Computed values

orthorhombic Sr<sub>2</sub>CuO<sub>3</sub> [Immm], double counting: fixed, bands: pbesol, kelvin: 600
functional: PBEsol+DMFT at 600 K with a fixed double counting, paramagnetic
DMFT gap in the paramagnetic phase: 0.0 eV
DMFT quasiparticle mass enhancement m*/m<sub>b</sub>: 2.18
γ per formula unit (DMFT): 3.9 mJ/(mol K²)
largest long-lived local moment along one axis in paramagnetic DMFT: 0.25 Bohr magnetons
largest DMFT instantaneous local moment m<sub>inst</sub> along the spin quantisation axis: 0.79 Bohr magnetons
lab value: Sr2CuO3 (Immm): optical gap 1.5 eV (roughly, the absorption edge, at an unstated temperature)

CoPd7Ga4 [Pm], double counting: fixed, bands: pbesol, kelvin: 600
functional: PBEsol+DMFT at 600 K with a fixed double counting, paramagnetic
DMFT gap in the paramagnetic phase: 0.0 eV
DMFT quasiparticle mass enhancement m*/m<sub>b</sub>: 1.72
γ per formula unit (DMFT): 17.8 mJ/(mol K²)
largest long-lived local moment along one axis in paramagnetic DMFT: 0.87 Bohr magnetons
largest DMFT instantaneous local moment m<sub>inst</sub> along the spin quantisation axis: 1.61 Bohr magnetons

tetragonal Ti<sub>7</sub>MnAl<sub>24</sub> [P4/mmm], double counting: fixed, bands: r2scan, kelvin: 600
functional: r2SCAN+DMFT at 600 K with a fixed double counting, paramagnetic
DMFT gap in the paramagnetic phase: 0.0 eV
largest DMFT instantaneous local moment m<sub>inst</sub> along the spin quantisation axis: 2.27 Bohr magnetons

orthorhombic NbFeSi [Pnma], double counting: fixed, kelvin: 600
functional: r2SCAN+DMFT at 600 K with a fixed double counting, paramagnetic
DMFT gap in the paramagnetic phase: 0.0 eV

NiCu3 [Cmmm]
functional: r2SCAN+DMFT at 600 K with a fixed double counting, paramagnetic
DMFT gap in the paramagnetic phase: 0.0 eV
DMFT quasiparticle mass enhancement m*/m<sub>b</sub>: 1.44
lab value: Cu0.75Ni0.25 (alloy, Fm-3m): band gap 0 eV (metallic, no gap)

monoclinic FeSiB [C2/m]
functional: r2SCAN+DMFT at 600 K with a fixed double counting, paramagnetic
DMFT gap in the paramagnetic phase: 0.0 eV
largest DMFT instantaneous local moment m<sub>inst</sub> along the spin quantisation axis: 1.66 Bohr magnetons
DMFT persistent local moment: 0.45 Bohr magnetons

ScIrO4 [P2/c], double counting: following, bands: r2scan, kelvin: 600
functional: r2SCAN+DMFT at 600 K, paramagnetic
DMFT gap in the paramagnetic phase: 0.0 eV
instantaneous local moment from dynamical mean-field theory: 1.584 Bohr magnetons

monoclinic Ti<sub>5</sub>S<sub>2</sub> [C2/c]
functional: PBEsol+DMFT at 600 K with a fixed double counting, paramagnetic
DMFT gap in the paramagnetic phase: 0.0 eV
DMFT quasiparticle mass enhancement m*/m<sub>b</sub>: 1.22
γ per formula unit (DMFT): 18.5 mJ/(mol K²)
largest DMFT instantaneous local moment m<sub>inst</sub> along the spin quantisation axis: 1.66 Bohr magnetons
largest long-lived local moment along one axis in paramagnetic DMFT: 0.17 Bohr magnetons

orthorhombic Ca<sub>3</sub>CuNi<sub>2</sub>N<sub>3</sub> [Cccm], double counting: fixed, bands: r2scan, kelvin: 600
functional: r2SCAN+DMFT at 600 K with a fixed double counting, paramagnetic
DMFT gap in the paramagnetic phase: 0.0 eV
largest long-lived local moment along one axis in paramagnetic DMFT: 0.47 Bohr magnetons
largest DMFT instantaneous local moment m<sub>inst</sub> along the spin quantisation axis: 1.06 Bohr magnetons

tetragonal LaCrCo<sub>8</sub>Si<sub>4</sub> [I4/mcm], double counting: fixed, bands: pbesol, kelvin: 600
functional: PBEsol+DMFT at 600 K with a fixed double counting, paramagnetic
DMFT gap in the paramagnetic phase: 0.0 eV
DMFT quasiparticle mass enhancement m*/m<sub>b</sub>: 1.68
γ per formula unit (DMFT): 78.1 mJ/(mol K²)
DMFT persistent local moment: 0.74 Bohr magnetons
instantaneous local moment from dynamical mean-field theory: 2.08 Bohr magnetons

orthorhombic Fe<sub>2</sub>GaAl [Pmmm]
functional: PBEsol+DMFT at 600 K with a fixed double counting, paramagnetic
DMFT gap in the paramagnetic phase: 0.0 eV
DMFT quasiparticle mass enhancement m*/m<sub>b</sub>: 4.08
γ per formula unit (DMFT): 76.8 mJ/(mol K²)
largest DMFT instantaneous local moment m<sub>inst</sub> along the spin quantisation axis: 2.15 Bohr magnetons
DMFT persistent local moment: 1.54 Bohr magnetons

tetragonal MnGaGe [P4/nmm]
functional: PBEsol+DMFT at 600 K with a fixed double counting, paramagnetic
DMFT gap in the paramagnetic phase: 0.0 eV
largest DMFT instantaneous local moment m<sub>inst</sub> along the spin quantisation axis: 3.00 Bohr magnetons
DMFT persistent local moment: 2.55 Bohr magnetons

hexagonal Ti<sub>3</sub>H<sub>2</sub>Se<sub>3</sub> [P-62m], double counting: fixed, bands: r2scan, kelvin: 600
functional: r2SCAN+DMFT at 600 K with a fixed double counting, paramagnetic
DMFT gap in the paramagnetic phase: 0.0 eV
DMFT quasiparticle mass enhancement m*/m<sub>b</sub>: 1.31
γ per formula unit (DMFT): 20.1 mJ/(mol K²)
largest long-lived local moment along one axis in paramagnetic DMFT: 0.23 Bohr magnetons
largest DMFT instantaneous local moment m<sub>inst</sub> along the spin quantisation axis: 1.58 Bohr magnetons

cubic Rh<sub>2</sub>FeGa [Fm-3m], double counting: fixed, bands: r2scan, kelvin: 600
functional: r2SCAN+DMFT at 600 K with a fixed double counting, paramagnetic
DMFT gap in the paramagnetic phase: 0.0 eV
largest long-lived local moment along one axis in paramagnetic DMFT: 2.98 Bohr magnetons
largest DMFT instantaneous local moment m<sub>inst</sub> along the spin quantisation axis: 3.12 Bohr magnetons

tetragonal Ba<sub>8</sub>Mo<sub>8</sub>O<sub>23</sub> [P4/mmm], double counting: following, bands: pbesol, kelvin: 600
functional: PBEsol+DMFT at 600 K, paramagnetic
DMFT gap in the paramagnetic phase: 0.0 eV
DMFT quasiparticle mass enhancement m*/m<sub>b</sub>: 2.22
γ per formula unit (DMFT): 102.0 mJ/(mol K²)
largest long-lived local moment along one axis in paramagnetic DMFT: 1.38 Bohr magnetons
largest DMFT instantaneous local moment m<sub>inst</sub> along the spin quantisation axis: 2.16 Bohr magnetons

rhombohedral NbCrC<sub>2</sub> [R-3m], j: 0.35, double counting: fixed, bands: pbesol, kelvin: 600
functional: PBEsol+DMFT at 600 K with J = 0.35 eV and a fixed double counting, paramagnetic
DMFT gap in the paramagnetic phase: 0.0 eV
DMFT quasiparticle mass enhancement m*/m<sub>b</sub>: 1.50
γ per formula unit (DMFT): 12.4 mJ/(mol K²)
largest long-lived local moment along one axis in paramagnetic DMFT: 0.60 Bohr magnetons
largest DMFT instantaneous local moment m<sub>inst</sub> along the spin quantisation axis: 1.85 Bohr magnetons

orthorhombic FeCo<sub>3</sub>Ge [Cmcm]
functional: r2SCAN+DMFT at 600 K with a fixed double counting, paramagnetic
DMFT gap in the paramagnetic phase: 0.0 eV
largest DMFT instantaneous local moment m<sub>inst</sub> along the spin quantisation axis: 2.73 Bohr magnetons
largest long-lived local moment along one axis in paramagnetic DMFT: 2.50 Bohr magnetons

triclinic ZnCrO<sub>3</sub> [P-1], u: 7.5, double counting: following, kelvin: 600
functional: PBEsol+DMFT at 600 K with U = 7.5 eV, paramagnetic
DMFT gap in the paramagnetic phase: 0.0 eV
DMFT quasiparticle mass enhancement m*/m<sub>b</sub>: 4.30
γ per formula unit (DMFT): 44.6 mJ/(mol K²)
largest long-lived local moment along one axis in paramagnetic DMFT: 2.00 Bohr magnetons
largest DMFT instantaneous local moment m<sub>inst</sub> along the spin quantisation axis: 2.34 Bohr magnetons

hexagonal LiRhSn [P6<sub>3</sub>/mmc]
functional: r2SCAN+DMFT at 600 K with a fixed double counting, paramagnetic
DMFT gap in the paramagnetic phase: 0.0 eV
DMFT quasiparticle mass enhancement m*/m<sub>b</sub>: 1.10
γ per formula unit (DMFT): 2.9 mJ/(mol K²)
largest DMFT instantaneous local moment m<sub>inst</sub> along the spin quantisation axis: 1.08 Bohr magnetons
largest long-lived local moment along one axis in paramagnetic DMFT: 0.00 Bohr magnetons

Ni3Cu13 [Amm2]
functional: PBEsol+DMFT at 600 K with a fixed double counting, paramagnetic
DMFT gap in the paramagnetic phase: 0.0 eV
DMFT quasiparticle mass enhancement m*/m<sub>b</sub>: 1.32
γ per formula unit (DMFT): 23.3 mJ/(mol K²)
largest DMFT instantaneous local moment m<sub>inst</sub> along the spin quantisation axis: 0.98 Bohr magnetons
largest long-lived local moment along one axis in paramagnetic DMFT: 0.15 Bohr magnetons

cubic Nb<sub>7</sub>Sb<sub>8</sub>Te<sub>6</sub> [Im-3m], double counting: fixed, bands: pbesol, kelvin: 600
functional: PBEsol+DMFT at 600 K with a fixed double counting, paramagnetic
DMFT gap in the paramagnetic phase: 0.0 eV
DMFT quasiparticle mass enhancement m*/m<sub>b</sub>: 1.10
γ per formula unit (DMFT): 19.9 mJ/(mol K²)
largest long-lived local moment along one axis in paramagnetic DMFT: 0.24 Bohr magnetons
largest DMFT instantaneous local moment m<sub>inst</sub> along the spin quantisation axis: 1.77 Bohr magnetons

hexagonal Mn<sub>2</sub>InC [P6<sub>3</sub>/mmc], double counting: fixed, bands: pbesol, kelvin: 600
functional: PBEsol+DMFT at 600 K with a fixed double counting, paramagnetic
DMFT gap in the paramagnetic phase: 0.0 eV
DMFT quasiparticle mass enhancement m*/m<sub>b</sub>: 4.19
γ per formula unit (DMFT): 75.7 mJ/(mol K²)
DMFT persistent local moment: 1.84 Bohr magnetons
instantaneous local moment from dynamical mean-field theory: 2.58 Bohr magnetons

Co3NiAlSi3 [P1], double counting: fixed, bands: r2scan, kelvin: 600
functional: r2SCAN+DMFT at 600 K with a fixed double counting, paramagnetic
DMFT gap in the paramagnetic phase: 0.0 eV
DMFT quasiparticle mass enhancement m*/m<sub>b</sub>: 1.28
γ per formula unit (DMFT): 3.1 mJ/(mol K²)
largest long-lived local moment along one axis in paramagnetic DMFT: 0.06 Bohr magnetons
largest DMFT instantaneous local moment m<sub>inst</sub> along the spin quantisation axis: 1.29 Bohr magnetons

Mn3FeAl4 [I4/mmm], double counting: fixed, bands: pbesol, kelvin: 600
functional: PBEsol+DMFT at 600 K with a fixed double counting, paramagnetic
DMFT gap in the paramagnetic phase: 0.0 eV
DMFT persistent local moment: 2.65 Bohr magnetons
largest DMFT instantaneous local moment m<sub>inst</sub> along the spin quantisation axis: 3.01 Bohr magnetons

rhombohedral HfNbFe<sub>3</sub>Ru [R3m], double counting: fixed, bands: r2scan, kelvin: 600
functional: r2SCAN+DMFT at 600 K with a fixed double counting, paramagnetic
DMFT gap in the paramagnetic phase: 0.0 eV
largest long-lived local moment along one axis in paramagnetic DMFT: 0.64 Bohr magnetons
largest DMFT instantaneous local moment m<sub>inst</sub> along the spin quantisation axis: 1.90 Bohr magnetons

orthorhombic CrCoP [Pnma], double counting: fixed, kelvin: 600
functional: PBEsol+DMFT at 600 K with a fixed double counting, paramagnetic
DMFT gap in the paramagnetic phase: 0.0 eV
largest long-lived local moment along one axis in paramagnetic DMFT: 2.20 Bohr magnetons
largest DMFT instantaneous local moment m<sub>inst</sub> along the spin quantisation axis: 2.86 Bohr magnetons

2H-VS<sub>2</sub> [P6<sub>3</sub>/mmc], double counting: fixed, bands: r2scan, kelvin: 600
functional: r2SCAN+DMFT at 600 K with a fixed double counting, paramagnetic
DMFT gap in the paramagnetic phase: 0.0 eV
DMFT quasiparticle mass enhancement m*/m<sub>b</sub>: 1.47
γ per formula unit (DMFT): 10.8 mJ/(mol K²)
largest long-lived local moment along one axis in paramagnetic DMFT: 0.44 Bohr magnetons
largest DMFT instantaneous local moment m<sub>inst</sub> along the spin quantisation axis: 1.78 Bohr magnetons

tetragonal ReMnIr<sub>6</sub> [P4/mmm], double counting: fixed, bands: pbesol, kelvin: 600
functional: PBEsol+DMFT at 600 K with a fixed double counting, paramagnetic
DMFT gap in the paramagnetic phase: 0.0 eV
largest long-lived local moment along one axis in paramagnetic DMFT: 3.26 Bohr magnetons
largest DMFT instantaneous local moment m<sub>inst</sub> along the spin quantisation axis: 3.51 Bohr magnetons

rhombohedral Ba<sub>2</sub>NiZn [R3m], double counting: fixed, bands: r2scan, kelvin: 600
functional: r2SCAN+DMFT at 600 K with a fixed double counting, paramagnetic
DMFT gap in the paramagnetic phase: 0.0 eV
DMFT quasiparticle mass enhancement m*/m<sub>b</sub>: 1.00
largest long-lived local moment along one axis in paramagnetic DMFT: 0.00 Bohr magnetons

cubic Nb<sub>5</sub>Fe<sub>3</sub> [Im-3m], double counting: fixed, bands: pbesol, kelvin: 600
functional: PBEsol+DMFT at 600 K with a fixed double counting, paramagnetic
DMFT gap in the paramagnetic phase: 0.0 eV
DMFT quasiparticle mass enhancement m*/m<sub>b</sub>: 1.85
γ per formula unit (DMFT): 40.3 mJ/(mol K²)
largest long-lived local moment along one axis in paramagnetic DMFT: 0.69 Bohr magnetons
largest DMFT instantaneous local moment m<sub>inst</sub> along the spin quantisation axis: 1.86 Bohr magnetons

orthorhombic Hf<sub>3</sub>Fe<sub>2</sub>Si<sub>3</sub> [Cmcm], double counting: fixed, bands: pbesol, kelvin: 600
functional: PBEsol+DMFT at 600 K with a fixed double counting, paramagnetic
DMFT gap in the paramagnetic phase: 0.0 eV
DMFT quasiparticle mass enhancement m*/m<sub>b</sub>: 1.24
γ per formula unit (DMFT): 18.6 mJ/(mol K²)
largest long-lived local moment along one axis in paramagnetic DMFT: 0.31 Bohr magnetons
largest DMFT instantaneous local moment m<sub>inst</sub> along the spin quantisation axis: 1.73 Bohr magnetons

tetragonal Mn<sub>2</sub>GaGe [I4/mmm], double counting: fixed, kelvin: 600
functional: r2SCAN+DMFT at 600 K with a fixed double counting, paramagnetic
DMFT gap in the paramagnetic phase: 0.0 eV
largest long-lived local moment along one axis in paramagnetic DMFT: 2.79 Bohr magnetons
largest DMFT instantaneous local moment m<sub>inst</sub> along the spin quantisation axis: 3.14 Bohr magnetons